compound  space group  system  experiment  theory  volume [Å³/atom]
Y8Ge3I8  R-3m  -  -  r2SCAN+rVV10  33
Ge₂TeSe  No. 8  -  -  r2SCAN+rVV10  25
aragonite (CaCO₃)  -  -  volume 11.35 Å³/atom (diffraction)  HSE06  11
La₃IO₈  No. 166  -  -  PBE  15
spinel-type BeP₂N₄  -  -  -  PBE  8
gamma-Mg₂SiO₄  -  uniaxially strained by +0.8% along [001]  unstrained Mg2SiO4 (Fd-3m): volume 9.36 Å³/atom (diffraction)  PET-OMAD-S (machine-learned potential)  9
Sc₃Ni₄B₄C₃  No. 139  non-spin-polarized  -  r2SCAN+rVV10  10
fluorite-type CuAl₂  No. 225  -  CuAl2 (I4/mcm): volume 14.96 Å³/atom (diffraction)  r2SCAN  16
vanadium zinc oxide V₄Zn₂O  No. 123  non-spin-polarized  -  r2SCAN  12
RuCuAl2  P4/mmm  -  -  PBEsol  13
scandium copper sulfide ScCuS₂  No. 156  -  volume 18.40 Å³/atom (diffraction)  r2SCAN  18
LiI  Fm-3m  -  volume 27.00 Å³/atom (diffraction)  PBE+SOC  27
zinc-blende AlAs  -  -  volume 22.67 Å³/atom (diffraction)  GFN1-xTB (tight binding)  22
aluminum antimonide AlSb  No. 216  under 2 GPa pressure  AlSb (F-43m) at ambient pressure: volume 28.86 Å³/atom (diffraction)  PBEsol  28
NiTi3S6  P-31c  -  volume 16.95 Å³/atom (diffraction)  r2SCAN  17
hafnium titanium nitride HfTi₂N₃  No. 139  -  -  PW91  10